| compound | symmetry | case | theory | result | experiment |
|---|---|---|---|---|---|
| CsFeHfS3 | P-1 | - | HSE06 | calculated least direct gap 0.90 eV; calculated band gap with spin-orbit coupling 0.89 eV | - |
| Tl4CaBr6 | R-3c | - | r²SCAN+rVV10 | calculated least direct gap 3.50 eV; calculated band gap with spin-orbit coupling 2.98 eV | - |
| Al2SnO5 | Cmcm | - | HSE06 | calculated least direct gap 5.22 eV | - |
| NiFeSnO4 | Imma | - | HSE06 | calculated least direct gap 1.75 eV; calculated band gap with spin-orbit coupling 1.63 eV | - |
| BaTe4O9 | C2/c | - | HSEsol | calculated least direct gap 4.41 eV | - |
| Mg2Sn2As3P | C2 | - | HSE06 | calculated least direct gap 1.49 eV; calculated band gap with spin-orbit coupling 1.42 eV; calculated least direct gap with spin-orbit coupling 1.42 eV | - |
| Ga2SnS4 | Cccm | - | r²SCAN | calculated least direct gap 2.18 eV; calculated band gap with spin-orbit coupling 2.05 eV | - |
| TlHgCl3 | Pnma | using the r2SCAN-rVV10 relaxed structure | G₀W₀@r²SCAN | calculated least direct gap 4.37 eV | band gap 2.74 eV (single crystal, 292 K, optical absorption edge) |
| SrAg2RuF8 | P2/m | - | HSE06 | calculated least direct gap 2.26 eV | - |
| LiBePO4 | I-4 | - | HSE06 | calculated least direct gap 9.15 eV; calculated band gap with spin-orbit coupling 8.63 eV | - |
| C16H13NO2 | P-1 | - | HSE06 | calculated least direct gap 4.51 eV; calculated band gap with spin-orbit coupling 4.38 eV | - |
| yttrium borate | Cmcm | - | HSE06 | calculated least direct gap 6.11 eV; calculated band gap with spin-orbit coupling 6.01 eV | - |
| copper zinc silicon selenide | I-4 | - | HSE06 | calculated least direct gap 1.94 eV; calculated band gap with spin-orbit coupling 1.87 eV | Cu2ZnSiSe4 (wurtz-stannite, Pmn21): smallest direct gap 2.35 eV (300 K), band gap 2.15 eV (indirect, E perpendicular to c, extrapolated to 0 K) |
| Mo2TeSe3 | P-6m2 | - | HSE06 | calculated least direct gap 1.04 eV; calculated band gap with spin-orbit coupling 0.86 eV; calculated least direct gap with spin-orbit coupling 0.86 eV | Mo2TeSe3 (alloy, P63/mmc): optical gap 1.42 eV (1 layer, photoluminescence peak) |
| La2MgH8 | Immm | - | HSE06 | calculated least direct gap 3.08 eV; calculated band gap with spin-orbit coupling 2.15 eV | - |
| Cs2CeAc2S6 | C2/m | - | HSE06 | calculated least direct gap 2.53 eV; calculated band gap with spin-orbit coupling 2.39 eV; calculated least direct gap with spin-orbit coupling 2.40 eV | - |
| AlVTe2O8 | P21/c | - | HSE06, corrected for spin-orbit coupling | calculated least direct gap 4.31 eV | band gap 2.9 eV (UV-vis diffuse reflectance) |
| Rb2Hg(TeO3)2 | R-3m | - | HSE06 | calculated least direct gap 3.76 eV; calculated band gap with spin-orbit coupling 3.68 eV; density 5.57 g/cm³; energy above competing phases 56 meV/atom | - |
| BaSn2F6 | C2/c | - | HSE06 | calculated least direct gap 4.30 eV; calculated band gap with spin-orbit coupling 4.29 eV; calculated least direct gap with spin-orbit coupling 4.29 eV | - |
| Cs3Na2I3Cl2 | I4/mmm | - | HSE06 | calculated least direct gap 4.75 eV; calculated band gap with spin-orbit coupling 4.40 eV; calculated least direct gap with spin-orbit coupling 4.40 eV | - |
| BaSr2Fe2N4 | Immm | - | HSE06 | calculated least direct gap 1.54 eV | - |
| C13H11Br2NO3S2 | P-1 | - | r²SCAN+rVV10 | calculated least direct gap 1.89 eV | - |
| RaAl2Se4 | I422 | - | HSE06 | calculated least direct gap 4.08 eV; calculated band gap with spin-orbit coupling 3.92 eV; calculated least direct gap with spin-orbit coupling 3.92 eV | - |
| PaZrBr5 | P21/m | - | HSE06 | calculated least direct gap 0.22 eV | - |